At the r2SCAN level, the (110) surface of Rb3AuPb4 (Pmmn) shows a VBM depth below vacuum of 2.3 eV. At the HSE06 level, BaLaF$_5$ (P2$_1$/m, no. 11) shows a computed smallest direct gap of 9.24 eV. At the r2SCAN level, BaPt$_5$ (P6/mmm, no. 191) shows a Ba-site V$_{zz}$ of 11.0 ×10²¹ V/m², an electric field gradient asymmetry η at the barium nucleus of 0.00, an abs(C$_Q$) for Ba of 63.0 MHz and a frequency of the uppermost Ba NQR line of 31.5 MHz. According to r2SCAN, Nd(HF)(BF4)2F (P21/m) (remark: 4f levels left out) has a ΔE$_{hull}$ of 0.0 meV/atom and a ρ$_{calc}$ of 3.52 g/cm^3. At the r2SCAN+U level, Sr6PbFe4O10Br4Cl2 (P-4m2) shows a computed E$_{gap}$ of 2.2 eV. At the r2SCAN level, Li$_3$AsO$_4$ (P-43n, no. 218) (-1.5% biaxial strain in the (001) plane) shows a hole effective mass m$_h$* harmonically averaged over directions of 1.751 m_0, a median optical excitation energy of 10.95 eV, a total energy per atom referenced to zero strain of 2.833 meV/atom and a mean in-plane stress σ$_∥$ (positive = tensile) of -2.565 GPa. At the LDA level, Al$_2$InB$_2$As$_5$ (Cm, no. 8) (remark: doubtful: the gap is so narrow that the bands may be inverted) shows a hole effective mass m$_h$* harmonically averaged over directions of 0.299 m_0. At the HSE06 level, K$_2$Na$_2$ZnAs$_2$ (R-3m, no. 166) shows a computed E$_{gap}$ of 1.2 eV. According to r2SCAN, NiSi$_3$P$_4$ (I-42m, no. 121) (at 600 K) has a lattice thermal conductivity along the a axis of 21 W/m-K, a phonon thermal conductivity along b of 21 W/m-K and a lattice thermal conductivity along the c axis of 18 W/m-K. According to r2SCAN, Mg2In3VS8 (R-3m) has a ΔE$_{hull}$ of 30 meV/atom, a cohesive energy E$_c$ of 3.88 eV per atom and a ρ$_{calc}$ of 3.82 g/cm^3. At the r2SCAN+rVV10 shifted to the HSE06 gap level, Cs$_3$AsO$_3$S (P2$_1$/m, no. 11) shows a photon energy at which the direct absorption coefficient reaches 1 μm⁻¹ of 5.23 eV, a computed absorption threshold measured from the band-gap energy of 0.35 eV, a photon energy at which the direct absorption coefficient reaches 10 μm⁻¹ of 5.82 eV, an optical absorption coefficient for vertical transitions at a wavelength of 589 nm of 0.00 per μm and an ideal PCE at 0.5 μm absorber thickness (direct transitions only) of 0.0 %. At the DD-r2SCANH with spin-orbit coupling level, MgB2Se4 (I-4) shows a computed E$_{gap}$ of 3.8 eV. According to r2SCAN, LaSnF$_7$ (P2$_1$/c, no. 14) has an average phonon frequency of the La atoms of 146 cm⁻¹, an average phonon frequency of the Sn atoms of 227 cm⁻¹ and an average phonon frequency of the F atoms of 277 cm⁻¹. At the r2SCAN level, LaCeScPN5 (Fmmm) shows a B$_0$ of 173 GPa. According to r2SCAN, FeIn (Cmmm, no. 65) has a magnetic moment per atom of 1.2 Bohr magnetons per atom. At the HSE06+D3 level, AsTeSe (P21/c) shows a computed smallest direct gap of 0.29 eV, a ρ$_{calc}$ of 5.96 g/cm^3 and a decomposition energy ΔE$_d$ (compound minus competing phases) of 47 meV/atom. At the SOGGA level, Sc$_6$Ru$_3$Ir$_2$ (Immm, no. 71) shows a density of states within about 0.4 eV of the Fermi energy of 0.570 states/eV per atom. At the r2SCAN+U level, Ag$_5$CoF$_8$ (I-4, no. 82) shows a m$_e$* (∥ ab) of 9.5 m_0. At the r2SCAN level, Hf2Co3Al (P63/mmc) shows an abs(C$_Q$) for Co of 28.2 MHz, a frequency of the uppermost Co NQR line of 5.92 MHz, an Al-site V$_{zz}$ of -1.55 ×10²¹ V/m², an electric field gradient asymmetry η at the aluminum nucleus of 0.03, an abs(C$_Q$) for Al of 5.49 MHz and a frequency of the uppermost Al NQR line of 1.65 MHz. According to rVV10, Cu2TlBSe4 (I-4) has an E$_{mix}$ (ref. CuBSe$_2$ and CuTlSe$_2$, both I-42d) of 30.68 meV/atom. At the r2SCAN level, Ni3Rh4 (Immm) shows a magnetization of 0.78 T and a spin polarization at E$_F$ of -18 %. According to r2SCAN, ErIrSi (Pnma, no. 62) has a ⟨ε$_2$^inter⟩ (800–2500 nm) of 22. According to r2SCAN with HSE06 band edges, a cadmium antisite on the sulfur site in MgCd$_2$S$_3$ (Imm2, no. 44) (site 2b at 0 0.5 0.27) has a zero-phonon transition energy for electron capture by the q = +3 defect of 2.52 eV, a structural relaxation energy after a defect of charge +3 captures an electron of 0.65 eV, a ⟨ħω⟩ (e⁻ capture, initial q = +3) of 25 meV, a HR factor S, lower limit (e⁻ capture, charge state +3) of 26.4, a classical electron capture barrier ΔE$_b$ (initial charge +3) of 1.33 eV and an E$_{em}$ (radiative e⁻ capture, initial charge +3) of 1.86 eV. At the PET-MAD-S 1.6 (machine-learned potential) level, BaGeF6 (R-3m) shows a volume per atom of 14 Å^3/atom. When it is measured, the volume is 13.63 Å³/atom (diffraction). At the r2SCAN level, Ba$_2$ScIrO$_6$ (Fm-3m, no. 225) shows a T$_C$ of 241 K, a mean-field transition temperature T$_{MF}$ of 323 K, a paramagnetic Curie–Weiss temperature of 323 K and a spin wave (SW) bandwidth W$_{SW}$ of 129 meV. At the r2SCAN level, Nb$_4$GeC$_2$N (P-6m2, no. 187) shows a bare plasma frequency ω$_{pl}$ of 5.22 eV, a Fermi-surface rms average of v$_F$ of 5.71 ×10⁵ m/s, a product of resistivity and mean free path of 10.8 ×10⁻¹⁶ Ω m², a ħω_p,min of 3.70 eV, a maximum plasma energy ħω_p of 5.83 eV and a resistivity–mean free path product along the best axis of 9.00 ×10⁻¹⁶ Ω m². According to r2SCAN, Ag$_3$RhF$_6$ (C2/m, no. 12) has a valence-band hole effective mass at an angle of 14° to a of 2.8 m_0, a b-axis hole effective mass of 7.3 m_0 and a m$_h$ at 14° to the (001) plane normal of 7.7 m_0. According to HSE06, Ag$_3$CrS$_4$ (I-42m, no. 121) has a computed E$_{gap}$ of 0.0 eV. According to PBEsol, TaPt$_5$ (P4/mmm, no. 123) has a ρ$_{calc}$ of 20.84 g/cm^3, an average nearest-neighbour interatomic distance of 2.768 Å, a length of lattice vector a of 2.779 Å, a c lattice constant of 11.93 Å and an average nearest-neighbor distance at the 12-coordinate Pt site of 2.795 Å. According to r2SCAN, ScPd$_4$ (Imma, no. 74) has an unscreened Drude plasma frequency ħω_p of 4.14 eV, a lowest bare plasma energy over all polarisations of 3.27 eV, a ħω of the lowest plasmon of 9.28 eV, a LSPR quality factor −ε′/ε″ (λ = 633 nm) of 0.02, a solar absorptance α$_s$ (opaque) of 40 % and a luminous transmittance of a 10 nm thick film of 18 %. According to PBEsol+U, Nb$_3$O$_5$ (Cc, no. 9) (remark: signs depend on the cell's orientation) has a piezoelectric stress coefficient e$_{11}$ of 0.30 C m⁻², a piezoelectric stress coefficient e$_{12}$ of 0.01 C m⁻², a piezoelectric stress coefficient e$_{13}$ of 0.27 C m⁻², a piezoelectric stress coefficient e$_{15}$ of 0.32 C m⁻², a piezoelectric stress coefficient e$_{24}$ of 0.31 C m⁻² and a piezoelectric stress coefficient e$_{26}$ of -0.19 C m⁻². According to r2SCAN+U, Li$_8$Mn$_3$Ge$_4$O$_{15}$ (P1, no. 1) (remark: the magnetic order is undecided) has a magnetization of 0.17 T and a ferromagnetic stabilization energy relative to the lowest competing magnetic order of -162.4 meV per magnetic atom.